compound; symmetry; method; K_0 [GPa]; experiment
HfNbPt₆; P6₃/mmc, No. 194; r2SCAN meta-GGA; 261; -
N₂Sc₃Si; P6₃/mmc, No. 194; r2SCAN meta-GGA; 154; -
CuGeMnNaO₄; I4̄, No. 82; r2SCAN+U; 95; -
GaLiSe₄Zn₂; I4̄2m, No. 121; r2SCAN meta-GGA; 52; -
Ge₃Rh₆SiY; P6̄m2, No. 187; r2SCAN meta-GGA; 204; -
Cu₄Fe₇Si₃; Cmmm, No. 65; r2SCAN meta-GGA; 183; -
Ba₂InSbTe₅; Pnma, No. 62; r2SCAN meta-GGA; 30; -
MnN; P4/mmm; r2SCAN meta-GGA; 123; MnN (I4/mmm): bulk modulus 173 GPa (powder, X-ray diffraction in a diamond anvil cell)